Calculated properties

Q: What does hybrid DFT (HSE06) give for Hg$_{2}$F$_{5}$ (P$\bar{1}$, no. 2)?
A: The calculated energy band gap is 1.65 eV.

Q: What does DFT (r2SCAN) give for NbW$_{5}$Mo$_{2}$ (I4/mmm, no. 139)?
A: The calculated energy band gap is 0.00 eV.

Task: estimate the DFT (PBEsol) result for NiPt$_{2}$Cu$_{3}$ (Pmmm, no. 47).
Answer: calculated energy band gap 0.00 eV

When SrP2 (P21/c) is measured, the band gap is 1.3 eV (UV-vis spectroscopy).
Q: What does hybrid DFT (HSE06) give for SrP$_{2}$ (P2$_{1}$/c, no. 14)?
A: The calculated energy band gap is 1.44 eV.

Task: estimate the r²SCAN+rVV10 result for La$_{6}$As$_{3}$Te$_{2}$Se (C2/m, no. 12).
Answer: calculated energy band gap 0.00 eV

Q: What does GW (G₀W₀@r²SCAN) give for chalcopyrite BeSiN2 (I-42d)?
A: The calculated energy band gap is 5.72 eV.

Task: estimate the hybrid DFT (HSE06) result for Li3SmDy2Se6 (C2/m) (remark: 4f levels left out).
Answer: calculated energy band gap 2.29 eV

Task: estimate the DFT (r2SCAN) result for La$_{2}$PtCu$_{2}$ (C2/m, no. 12).
Answer: calculated energy band gap 0.00 eV

Q: What does hybrid DFT (HSE06) give for Ni$_{5}$GaP (P4/mmm, no. 123)?
A: The calculated energy band gap is 0.00 eV.

Q: What does PBEsol+DMFT give for Co$_{2}$Pt (Cmcm, no. 63) (-3.6% [100] uniaxial strain)?
A: The calculated energy band gap is 0.00 eV.

Q: What does DFT (r2SCAN) give for ZrSn$_{2}$S$_{4}$Se$_{2}$ (P3m1, no. 156) (under uniaxial strain of +3% in the [11$\bar{2}$0] direction, other dimensions fixed)?
A: The calculated energy band gap is 0.90 eV.

Q: What does r²SCAN+D3(BJ)-ATM+SOC give for AgRhS2 (R-3m) (on the lattice of AuRhS2)?
A: The calculated energy band gap is 0.96 eV.